Simulation summary

At the r2SCAN meta-GGA level, rhombohedral Li2Lu2Y4N7 in R-3m shows a ΔHf of -1.63 eV/atom.
At the r2SCAN meta-GGA level, Ba2Si in Fm-3m (at 300 K) shows a median heat-carrier MFP of 44 nm, a median group velocity vg of the heat carriers of 1.9 km/s and a median relaxation time of heat-carrying phonons of 22 ps.
According to PBEsol+DMFT at 600 K with a fixed double counting, monoclinic NaTlMgTiNbTe5 in Pm (double counting: fixed, bands: pbesol, kelvin: 600) has a smaller of the magnetic-ion shares of the valence and conduction band edge states in DMFT, taken as 0 when no gap exists or a wide band sets it of 0.00 %.
According to r²SCAN with HSE06 band edges, the point defect F_i in monoclinic SbO2F in Cc (equilibrated with the crystal's decomposition phases) (remark: further charges may be stable) has a defect formation energy at the valence band maximum (q = 0) of 3.05 eV and a defect formation energy at the valence band maximum (q = -1) of 4.82 eV.
According to HSE06 hybrid DFT, V_C-O_C in 4H-SiC has an E(0/-) - E_VBM of 3.02 eV and an E_CBM - E(0/-) of 0.12 eV.
At the HSE06@PBE level, the point defect O_i^0 in monoclinic HfGeO4 in C2/c (simulation box of 24 atoms) shows a calculated largest energy gap near the Fermi level of 6.186 eV and a calculated energy separation between the highest filled and lowest empty states of 6.186 eV.
According to r2SCAN meta-GGA, rhombohedral Cr2Rh2N in R-3m has a ΔHf of -0.30 eV/atom.
According to r2SCAN meta-GGA, CeCr4Al8 in I4/mmm has a ρλ along the worst axis of 62.3 ×10⁻¹⁶ Ω m².
At the r²SCAN+rVV10 level, orthorhombic AuTe2I in Pmma shows a mean net atomic charge of Au from Bader analysis of -0.22 e, a mean net atomic charge of Te from Bader analysis of 0.33 e and a mean net atomic charge of I from Bader analysis of -0.45 e.
According to r2SCAN meta-GGA, Zn2PN3 in Cmc21 (at 600 K) has a cubic anharmonic force as a percentage of the harmonic force at classical thermal displacements of 19, a percentage contribution of four-phonon processes to the scattering of heat-carrying phonons of 10 and a percentage of lattice thermal conductivity from wave-like tunnelling of 3.
At the r²SCAN+rVV10 level, Zn11(CN2)10(OH)F in Imm2 shows a modulus of elasticity in shear of 14 GPa and an elastic modulus (E) of 40 GPa.
According to r2SCAN meta-GGA, triclinic Al3C in P1 has a density ρ of 2.86 g/cc, a formation energy with respect to competing phases of 71 meV per atom, a cohesive energy (E_coh) of 4.66 eV/atom and a DOS at EF of 0.16 per eV per atom.
According to r2SCAN meta-GGA, tetragonal YbMn4Al8(101) in I4/mmm (YbMn2Al2 termination above Al and, on the other side, Al termination above Al and Mn2Al2) has a surface energy γ̄ (mean of top and bottom surfaces) of 1.59 J m-2 and a half the trace of the mean surface stress tensor (tensile positive) of -0.1 N/m.
According to r²SCAN+SOC, p-type transport in tetragonal Ba5Sn3 in I4/mcm (remark: The undoped crystal's own electrons and holes change the coefficient by 10 μV/K or more up to 10²⁰ per cm³ at 300 K, up to 10²⁰ at 600 K and up to 10²¹ at 900 K, and the second set's often at heavier doping and lower temperature too. Those values hang on the overlap, and on giving electrons and holes the same relaxation time. r2SCAN can close a real gap. HSE06 gives these bands no gap) has a thermoelectric power at 300 K and a carrier density of 1e+18 cm⁻³ of 34 uV/K, a thermoelectric power at 300 K and a carrier density of 1e+19 cm⁻³ of 35 uV/K, a thermoelectric power at 300 K and a carrier density of 1e+20 cm⁻³ of 42 uV/K and a thermoelectric power at 300 K and a carrier density of 1e+21 cm⁻³ of 15 uV/K.
According to r2SCAN meta-GGA, orthorhombic WSi in Pnma has a ΔHf of -0.12 eV/atom.
According to r2SCAN meta-GGA, orthorhombic Y4N3F in Cmmm has a visible light transmission (VLT) through a 10 nm film of 78 %, a spectral extent of optical hyperbolicity of 0.00 eV and a mean imaginary part of the interband dielectric function from 800 to 2500 nm of 9.9.
According to r2SCAN meta-GGA, monoclinic KPbB5O9 in P21/c has a me* (19° from c*) of 1.3 m₀, a conduction-band effective mass along b of 1.6 m₀ and an electron effective mass in a direction tilted 19 degrees from the a axis of 7.7 m₀.
According to r2SCAN meta-GGA, orthorhombic Ga2BP3 in Cmc21 (uniaxial [010] strain of +0.75%) has a lowest Γ-point phonon frequency excluding acoustic modes (imaginary reported as negative) of 102.9 cm-1, a direction-averaged optical dielectric constant of 9.748 and a mean long-wavelength refractive index of 3.122.
Experimentally, YNi2B2C (I4/mmm) has a resistivity of 50 μΩ cm (polycrystal, 300 K, four-probe) and a resistivity of 36 μΩ cm (single crystal, 300 K). According to r2SCAN meta-GGA, tetragonal YNi2B2C in I4/mmm has a phonon contribution to the basal-plane electrical resistivity at 300 K of 32.53 micro-ohm cm, a c-axis electron-phonon resistivity at 300 K of 45.48 micro-ohm cm, an electron-phonon coupling parameter of 0.798 and an electron mean free path (EMFP) at 300 K of 3.417 nm.
At the r²SCAN with HSE06 band edges level, Li on Ca's site in CaBi2Ta2O9 in Cmc21 (in the growth that favours it most) shows a formation energy (EF = Eg/2) of 0.30 eV.
According to r2SCAN meta-GGA, orthorhombic Mg8RhAg2 in Immm has a L* (CIELAB colour) of 82, a CIELAB a* (+ red, − green) of -1, a CIELAB yellow-blue coordinate b* of -7 and a chroma (C*ab) of 7.
According to r2SCAN meta-GGA, rhombohedral Sr7ZrSi6O21 in R-3 has a B of 88.3 GPa.
At the r2SCAN meta-GGA level, Sr3ErRhO6 in R-3c shows a modulus of elasticity in shear of 66.8 GPa, an elastic modulus (E) of 169 GPa, a transverse contraction ratio of 0.27, a density ρ of 6.74 g/cc, a B of 119 GPa and an A^U of 0.31.
At the PBEsol+SOC level, antiperovskite Sc3SnC shows a transition temperature Tc calculated with μ* set to 0.10 of 0.00 K and a transition temperature Tc calculated with μ* set to 0.16 of 0.00 K.